[LAK] NaLi5P2 (P4/mmm): density = 1.79 g/cc
[DFT (r2SCAN)] cubic MnNRh3 (Pm-3m): max. atomic moment = 4.34 μB, saturation magnetic polarisation J_s = 1.07 T, magnitude of the spin polarization at the Fermi level = 1 %, min(E_non-FM) − E_FM = 50 meV per magnetic atom
[DFT-PBE] orthorhombic BFe2Ni (Pnma): max. atomic moment = 1.99 μB, saturation magnetic polarisation J_s = 1.29 T, magnitude of the spin polarization at the Fermi level = 36 %, min(E_non-FM) − E_FM = 61 meV per magnetic atom
[DFT-PBEsol] rock salt indium monotelluride: DOS near E_F (about ±0.2 eV) = 0.452 states/eV per atom, mean Fermi speed = 10.27 10⁵ m/s
[GW (G₀W₀@PBE)] trigonal ordered Ga0.75Al0.25N (P3m1): computed band gap = 3.6 eV; vs lab value: Ga0.75Al0.25N (alloy): optical gap 4.2 eV (film, nanostructure, 10 K, approximate absorption edge, waveguide layer in GaN quantum dot heterostructure, photoluminescence excitation)
[DFT (r2SCAN)] tetragonal LaMgZn2 (P4/mmm): total magnetic moment per atom = 0.0 μB per atom
[r2SCAN with independent particles and G0W0's gap] Ba3LuSb2O9 (Immm), gap: G0W0, wavelength: 297, thickness: 500: spread in the absorption edge across light polarizations = 0.55 eV, abs. coeff. (297 nm) = 17.90 per μm, ε_∞ (IPA) = 4.20, Abbe number V_d = 21.1
[DFT (r2SCAN)] cubic Co7Fe (Fm-3m): computed band gap = 0.0 eV
[DFT-PBEsol] cubic AsPtY (F-43m), with the lattice vectors of YPtSb: computed band gap = 0.0 eV
[our DFT code (r2SCAN)] SnO, doped with 10^18.85 cm⁻³ Na, grown at 295 °C with anion share 1 and 10^−2.5 bar of hydrogen, annealed at 275 °C (remark: hydrogen from H2 or its compound with the anion, whichever gives it the lower chemical potential): log10 of the free hole concentration p in cm⁻³ = 19.38, dopant supersaturation = -0.0363 eV
[r2SCAN+U] LiMoF4 (P2/m): density = 4.05 g/cc
[DFT (r2SCAN)] tetragonal CoGa8Ti2 (P4/mmm): rms Fermi velocity = 5.78 10⁵ m/s, plasma frequency anisotropy ω_p,max/ω_p,min = 1.82
[DFT (r2SCAN)] orthorhombic Os2Si2Zr (Pbcm): mean atomic volume = 15 Å³/atom
[VASP (PBEsol)] zinc-doped GaSb with a dopant concentration of 10^19.35 cm⁻³, annealed at 450 °C after growth at 625 °C, an anion share of 0.5 and a hydrogen partial pressure of 10^−2 bar: log10 of the free hole concentration p in cm⁻³ = 19.56, acceptor transition level relative to the VBM = 0.0105 eV, log10 of the compensating charge concentration in cm⁻³ = 14.42, dopant supersaturation = -0.633 eV
[DFT (LDA)] rhombohedral PbSSeSn (R3m), (11-20) facet, slab thickness = 6.4 Å: surface ionization potential (IP) = 4.4 eV
[r2SCAN+U fit to orders] cubic CsFeO2: magnon bandwidth W from a fit to the energies of magnetic configurations = 156 meV, θ_CW (fit to energies of magnetic configurations) = -1680 K, magnon velocity from energy mapping = 50.6 km s⁻¹, mean-field Néel temperature T_N from energy mapping = 1533 K
[GW (G₀W₀@r2SCAN)] CsGe3NbO9 (R32): computed band gap = 6.5 eV
[DFT-PBEsol] BAlN2 (P-4m2): lowest q = 0 optical phonon frequency ν_opt (minus sign if imaginary) = 423.5 cm^-1, average electronic part of the relative permittivity = 4.860, mean phonon thermal conductivity κ_ph at a temperature of 300 K = 117.2 W m-1 K-1, 300 K lattice thermal conductivity (LTC) transverse to the c axis = 124.5 W m-1 K-1, lattice thermal conductivity parallel to c (300 K) = 102.5 W m-1 K-1, average lattice thermal conductivity of the isotopically pure crystal at 300 K = 120.0 W m-1 K-1
[DFT (r2SCAN)] trigonal Ba2La2Rh7 (P-3m1): mean atomic volume = 22 Å³/atom
[WC] ε-zirconium dihydride (I4/mmm), uniaxial [100] strain of -3.6%: DOS near E_F (about ±0.2 eV) = 0.270 states/eV per atom, mean Fermi speed = 3.633 10⁵ m/s, direction-averaged Drude plasma frequency = 3.592 eV, ⟨ρλ⟩ (orientational average) = 17.16 10⁻¹⁶ Ω m²
[r2SCAN+D4] AlCl3 (C2/m), sheet, 1 layer: energy of cleavage = 0.2 J/m2
[an optimally tuned hybrid with spin-orbit coupling] B1 barium selenide: computed band gap = 3.5 eV; vs lab value: band gap 3.42 eV (NaCl type, single crystal, 2 K, indirect, X conduction band to Γ valence band)
[DFT (r2SCAN)] monoclinic C3Ge4Mn6Th4 (C2/m): density = 8.86 g/cc, energy above the convex hull of competing phases = 13 meV per atom, crystal binding energy relative to isolated atoms = 5.33 eV atom⁻¹, Fermi-level density of states = 0.28 per eV per atom
[DFT (r2SCAN)] triclinic Li5O30Te7V3 (P1): density = 4.65 g/cc, energy above the convex hull of competing phases = 37 meV per atom, crystal binding energy relative to isolated atoms = 4.29 eV atom⁻¹
[DFT (r2SCAN)] B1 niobium monocarbide, +0.8% equibiaxial strain in (001): basal-plane ρλ = 7.205 10⁻¹⁶ Ω m², c-axis resistivity scaling figure of merit (ρ_0λ) = 7.233 10⁻¹⁶ Ω m², elastic strain energy = 3.031 meV per atom, average in-plane stress (σ_xx + σ_yy)/2 (tensile > 0) = 5.331 GPa
[DFT-PBEsol] α-GeTe (R3m): mean atomic volume = 26 Å³/atom; vs lab value: GeTe (Fm-3m): volume 27.27 Å³/atom (diffraction)
[DFT-PBE] orthorhombic N3VW2 (Amm2): E_f = -0.5 eV atom⁻¹
[r2SCAN+rVV10] rhombohedral Ag2Br6Ni (R-3), without spin polarization: E_f = -0.4 eV atom⁻¹
[HSEsol] triclinic CsLuSe6Sn2 (P1): computed min. direct gap = 2.75 eV, density = 5.15 g/cc
[DFT-PBE] Rb6TlAlO6 (Cm) (remark: doubtful): directionally averaged hole effective mass (harmonic mean) = 9.335 m₀
[r2SCAN+rVV10] BaCN2 (I4/mcm): density = 4.59 g/cc, energy above the convex hull of competing phases = -432 meV per atom, crystal binding energy relative to isolated atoms = 5.87 eV atom⁻¹; vs lab value: BaCN2 (orthorhombic, Pn21a or Pnma): density 3.11 g/cm³ (single crystal, X-ray density, X-ray diffraction)
[DFT-PBEsol] trigonal AlIn2N3 (P-3m1), +3% shear, axes [0001] and [11-20] (remark: without LO-TO splitting): maximum zone-center phonon frequency (no LO-TO splitting) = 607 cm^-1